When PdAuSn6 (space group R-3) is calculated with DFT (PBEsol), the B0 is 69 GPa. When Lu3PtAl3Si2 (space group P-62m) is calculated with r2SCAN meta-GGA, the small-sphere absorption in water over the 400–700 nm range is 10 μm²/μm³ and the small-sphere absorption in water over the 700–1350 nm range is 4.5 μm²/μm³. We ran r2SCAN meta-GGA on TiRhPdCu (space group F-43m) and found that its ε2^inter(0.5 eV) is 55, its ε2^inter(0.75 eV) is 53, its ε2^inter(1 eV) is 45, its ε2^inter(1.25 eV) is 38, its ε2^inter(1.5 eV) is 30 and its ε2^inter(2 eV) is 19. When Sr2MnO3F (space group P4/nmm) is calculated with r2SCAN+U, the B0 is 116 GPa. We ran r2SCAN+rVV10 with HSE06 band edges on the Sr_Ag defect in Ag3NbS4 (space group P-43m) (Δμ at the growth limit of lowest defect ΔHf) (remark: further charges may be stable) and found that its formation energy E_f of the defect with charge +1 for a Fermi level at the top of the valence band is 0.36 eV and its formation energy E_f of the defect with charge -1 for a Fermi level at the top of the valence band is 5.13 eV. When Na3Ce2USe6 (space group C2/m) is calculated with r2SCAN+rVV10, the spin splitting between the valence band edges is 1.97 eV and the energy of the other spin channel's band edge above the conduction band minimum is 0.31 eV. When C14H10O10 (space group P-1) is calculated with r2SCAN+rVV10 shifted to the HSE06 gap, the refractive index in the long-wavelength limit is 1.98, the electronic contribution to the dielectric constant is 3.93, the refractive index n (λ = 589 nm) is 2.15, the static electronic birefringence is 0.701, the 589 nm birefringence is 0.915 and the Abbe value is 4.9. We ran r2SCAN meta-GGA on Sr2TcO4 (space group I4/mmm) (calculated at 600 K) and found that its heat-carrier mean free path (median) is 7.1 nm, its median group velocity vg of the heat carriers is 3.4 km/s and its median relaxation time of heat-carrying phonons is 1.9 ps. We ran HSE06 hybrid DFT on K2Ag2UTe4 (space group C2/m) and found that its theoretical band gap Eg is 1.13 eV. We ran r2SCAN meta-GGA on a (0 0 1) slab of BaZnIn3 (space group I4mm) and found that its r2SCAN molecular adsorption energy of NH3 is -0.50 eV. We ran r2SCAN meta-GGA on SrYAu (space group P4/nmm) and found that its Sr 4d PDOS at EF (states/eV/Sr atom) is 1.20, its Y 4d PDOS at EF (states/eV/Y atom) is 1.70 and its Au 5d PDOS at EF (states/eV/Au atom) is 0.072. When Mn5OF11 (space group P1) is calculated with r2SCAN+U, the G is 22 GPa and the modulus of elasticity in tension is 54 GPa. When NiWO4 (space group P2/c) is calculated with MACE-MPA-0 (machine-learned potential) (remark: not the ground state), the V/N is 11.3 Å3/atom. When NiWO4 (P2/c) is measured, the volume is 10.65 Å³/atom (diffraction). When Na2PbOsO6 (space group C2/m) is calculated with r2SCAN shifted to the HSE06 gap, the refractive index in the long-wavelength limit is 3.75, the electronic contribution to the dielectric constant is 14.1, the refractive index n (λ = 589 nm) is 2.13, the static electronic birefringence is 0.294, the 589 nm birefringence is 0.518 and the direct optical absorption onset E_onset at 1 μm⁻¹ is 0.68 eV. When a (1 1 0) slab of ScIn3(PO4)4 (space group P-4m2) is calculated with r2SCAN meta-GGA, the surface energy is 0.92 J/m^2. When InGe2Te3 (space group Immm) is calculated with r2SCAN+rVV10, the V/N is 27.3 Å3/atom.